Calculated properties

pyrite-type MnTe₂ in Pa-3 by vdW-DF-cx => site-resolved spin magnetic moment of Mn 2.68 μB; vs measured: ordered moment 5 μB (cubic, for Mn, 4.2 K)
full-Heusler Fe₂VGa, (100) surface, terminated by a half layer of Fe, with VGa beneath by r²SCAN => magnetization integrated within the sphere around each topmost Fe atom 2.92 μB
orthorhombic Ca₂RhPtGe₄ in Amm2 by r²SCAN => calculated band gap including spin-orbit coupling 0.00 eV
orthorhombic IF₃ in Cmc2₁, 4 GPa by LDA (remark: doubtful: it relaxed to a cell whose proportions differ from the given one's by over 8%; without LO-TO splitting) => maximum zone-center phonon frequency (no LO-TO splitting) 558 cm-1
orthorhombic Mg(HF₂)₂ in Fddd by r²SCAN => mean net atomic charge of Mg from Bader analysis 1.82 e, mean net atomic charge of H from Bader analysis 0.74 e, mean net atomic charge of F from Bader analysis -0.83 e
P6/mmm LaZn₅(11-21)/I-4 BAsO₄(100) interface by r2SCAN+rVV10 with HSE06 band edges (remark: this method failed a lab check: a barrier's change between two metals on one substrate) => φ_Bn 0.62 eV, φ_Bp 6.12 eV
hexagonal Bi₂Ge₃O₉ in P6₃/m, Ga substitutional on Ge (GaGe), on 1 of 6 sublattice sites by WC (remark: doubtful) => total spin moment m_s of the cell 0.377 μB, largest on-site spin moment 0.026 μB
hexagonal Hf₄Al₃C₆ in P6₃/mmc by r²SCAN => per-atom electron population of the occupied Hf(5d) states 2.8, per-atom electron population of the occupied Al(3p) states 1.5, per-atom electron population of the occupied C(2p) states 3.6, band center ε_2p − E_F of occupied C states -3.79 eV
ZrNi2Si2 in P4/nmm by r²SCAN => average Bader volume of Zr 13.6 Å³, average Bader volume of Ni 14.1 Å³, average Bader volume of Si 12.9 Å³
orthorhombic Sr₂ZnAsP in Cmc2₁, at 300 kelvin by r2SCAN+rVV10 => median speed of the phonons responsible for heat conduction along the easiest heat-flow direction 1.6 km/s, τ_median of heat carriers along the axis of largest κ 2.6 ps
vacancy-ordered double perovskite Cs₂SnI₆, (110) surface, terminated by a half layer of I, with Cs₂SnI₂ beneath, from the bulk band edges by r2SCAN+rVV10 => surface IP 6.20 eV; vs measured: Cs2SnI6 (Fm-3m): surface ionisation energy 5.94 eV (powder, 300 K, UPS)
cubic perovskite CsCaF₃, at 300 kelvin by r²SCAN => frequency below which phonons contribute 50% of κ_L in 100 nm grains 196 cm-1, frequency below which phonons contribute 90% of κ_L in 100 nm grains 282 cm-1